Computed values

[PET-OMat-S (machine-learned potential)] Cu2MgY (P4/mmm): lowest zone-center optical phonon frequency (negative if imaginary) = 101.6 cm⁻¹
[DFT (PBEsol)] AgAuNi8 (P2/m): mean density of states in a window of roughly ±0.4 eV centred on EF = 1.393 states/eV per atom, spin polarisation of the electronic states near the Fermi level = -64.19 %, Hill-averaged shear modulus GH = 76.16 GPa, Hill-averaged Young's modulus = 202.7 GPa, Γ-point frequency of the computational cell's topmost phonon branch = 305.3 cm⁻¹, maximum local spin moment = 0.693 μB
[DFT (r2SCAN)] BaHf(BO3)2 (R-3): cell volume per atom = 13 Å³/atom [measured: BaHf(BO3)2 (R3c): volume 13.00 Å³/atom (295 K, diffraction)]
[r2SCAN+rVV10] Ba8Rh3S (R-3m): G = 6.5 GPa, Young's modulus (Y) = 16.9 GPa, Poisson's ratio = 0.29, ρ = 4.64 g/cm³, modulus of hydrostatic compression = 11.6 GPa, universal anisotropy factor AU = 1.9
[r2SCAN+rVV10 with HSE06 band edges] 2H-molybdenum disulphide, Au-on-Mo substitution (Au_Mo): number of singly occupied orbitals in the +1 charge state = 0.00, number of singly occupied orbitals in the 0 charge state = 1, number of singly occupied orbitals in the -2 charge state = 1
[r2SCAN+U+rVV10] Br4GaV (C2/m): minimum Ga–Br interatomic distance = 2.55 Å, minimum V–Br interatomic distance = 2.62 Å
[r2SCAN+D3(BJ)-ATM] CsRu2As2 (I4/mmm), (101) surface, 11.6 Å film: work function = 3.9 eV
[DFT (r2SCAN)] LaS3Zr (Cmcm): Drude plasma energy ħΩ_p = 2.74 eV, root-mean-square Fermi velocity = 4.80 ×10⁵ m/s, ρ0 × λ = 32.8 ×10⁻¹⁶ Ω m², ωp,min = 1.17 eV, maximum Drude plasma frequency = 4.03 eV, ρ × λ (best axis) = 16.2 ×10⁻¹⁶ Ω m²
[hybrid DFT (HSE06)] Pd3Zn (Pm-3m), -0.75% biaxial strain in the (001) plane (remark: without LO-TO splitting): top zone-centre optical mode = 218 cm⁻¹
[DFT (r2SCAN)] Mg4In3Ga3 (I-43d): g(EF) = 0.31 per eV per atom
[PET-MAD-S 1.6 (machine-learned potential)] Hf12IrPt3 (Fm-3): cell volume per atom = 19 Å³/atom
[DD-RSH-CAM] CuLaSTe (P21/c), Zr-on-La substitution (Zr_La) (remark: further charges may be stable): charge-state transition level (+/0) referenced to the VBM = 0.87 eV, charge-state transition level (+/0) under the CBM = 0.23 eV
[r2SCAN+SOC] ε-Cu3Sn (Pmmn), (001) surface, 4.8 Å film: work function = 4.6 eV
[r2SCAN+rVV10 shifted to the HSE06 gap] Ra2TeF2 (I4/mmm): RI at 589 nm (polarization ⊥ c) = 2.18, RI at 589 nm (along c) = 2.09
[MACE-MPA-0 (machine-learned potential)] Al2AsBiIn2Sb2 (Fmm2): lowest zone-center optical phonon frequency (negative if imaginary) = 51.00 cm⁻¹
[r2SCAN+rVV10] AsCa3P2 (P-62m): hole effective mass in the ab plane = 0.66 mₑ, c-axis hole effective mass = 0.39 mₑ
[hybrid DFT (HSE06)] F6NiTe (R-3): theoretical min. direct gap = 4.91 eV, theoretical SOC-corrected band gap = 4.73 eV
[hybrid DFT (HSE06)] CdPb2S5Sn2 (R-3m), (0001) biaxial strain, ε = +1%: strain perpendicular to the (0001) plane = -0.991 %
[DFT (r2SCAN)] MgNiC2 (P4/nmm): E_form = 0.1 eV/atom
[DFT (PBEsol)] GaHfPt2 (P63/mmc), (11-20) biaxial strain, ε = -0.75%: lowest zone-center optical phonon frequency (negative if imaginary) = 62.44 cm⁻¹
[rSCAN] CrMo, (010) slab, slab thickness ca. 11 Å, Miller indices {110} referred to the underlying cubic lattice: mean density of states in a window of roughly ±0.2 eV centred on EF = 0.857 states/eV per atom
[r2SCAN+U] F11Ni6O (Amm2): net magnetic moment μ = 0.0 μB per atom
[DFT (r2SCAN)] Cd3Y (Fm-3m): unscreened Drude plasma energy = 5.39 eV, lowest volume plasmon energy Ep = 9.46 eV, LSPR quality factor −ε′/ε″ (λ = 633 nm) = 0.15, αs (opaque sample) = 41 %, visible transmittance T_vis at a film thickness of 10 nm = 18 %, mean interband ε″ (800–2500 nm) = 13
[DFT (PBEsol)] Co2Pt (P-3m1): vL (polycrystal) = 5.394 km/s, polycrystalline transverse sound velocity = 2.921 km/s, Debye temperature from elastic constants = 420.6 K
[DFT (PBEsol)] CoIn2 (I4/mcm): cell volume per atom = 18 Å³/atom [measured: CoIn2 (Fddd): volume 18.46 Å³/atom (diffraction)]
[DFT (r2SCAN)] HfMgSc14 (P4/mmm): theoretical SOC-corrected band gap = 0.00 eV
[r2SCAN with HSE06 band edges] Al2MoO6 (P42/mnm), Nb on Mo's site (remark: further charges may be stable): number of singly occupied orbitals in the 0 charge state = 1, number of singly occupied orbitals in the -1 charge state = 0.00
[HSE06+D3] AlSiTe3 (R-3): theoretical energy gap = 1.7 eV
[HSE06+D3] SeTe (P1), [100] axis strained uniaxially by +0.5%: cell volume per atom = 32 Å³/atom
[r2SCAN+rVV10] monolayer HfS2/Sn (100) interface: work of adhesion W_adh for rigid separation = 0.400 J m⁻², interlayer distance = 3.21 Å, contact work function = 4.20 eV, change in E_vac after adding the 2D layer = 0.922 eV
[r2SCAN+rVV10] AgBaLaS3 (C2/m): bulk modulus B = 57 GPa
[DFT (r2SCAN)] Al2CaGaZn (I4mm) (remark: metallic, and in good metals electrons carry most of the heat): K/μ = 1.21, longitudinal wave speed cL = 6.08 km/s, transverse wave speed cT = 3.81 km/s, mean acoustic wave velocity = 4.20 km/s, Debye temperature = 467 K, amorphous limit of the lattice thermal conductivity = 1.1 W m⁻¹ K⁻¹